Compound & Space group & Case & Method & Result & experimental value \\
\hline
MnNiF4 & Cmmm & -2.4% uniaxial strain along [100], other dimensions held & PBE+U & magnetization M 0.5 μ_B/atom & - \\
Co$_{2}$MnNaO$_{6}$ & #1 & - & r²SCAN+U & ΔE$_{f}$ -1.5 eV/atom & - \\
Ca$_{2}$ISb & #166 & - & r²SCAN+rVV10 & ΔE$_{f}$ -1.5 eV/atom & - \\
Hf2ZrS3Se3 & - & neutral Se vacancy (next to 1 Hf and 2 Zr) in a sheet, 27-atom cell, from the pure elements & PBEsol & E$_{form}$ 2.9 eV & - \\
PbFCl-type yttrium oxychloride & - & - & vdW-DF3-opt2 & ΔE$_{f}$ -3.4 eV/atom & formation enthalpy = -1020 kJ/mol (powder, 298 K, oxide melt drop solution calorimetry) \\
K$_{3}$P$_{3}$W & #36 & - & r²SCAN+rVV10 & ΔE$_{f}$ -0.4 eV/atom & - \\
Sc2Os6C & Fm-3m & wavelength: 633, thickness: 10 & r²SCAN, for the best-conducting or the mean polarisation & ħω_p of the lowest plasmon (most conductive polarisation or polarisation average) 14.17 eV & - \\
SiTaTi & #156 & - & PW91 & ΔE$_{f}$ -0.1 eV/atom & - \\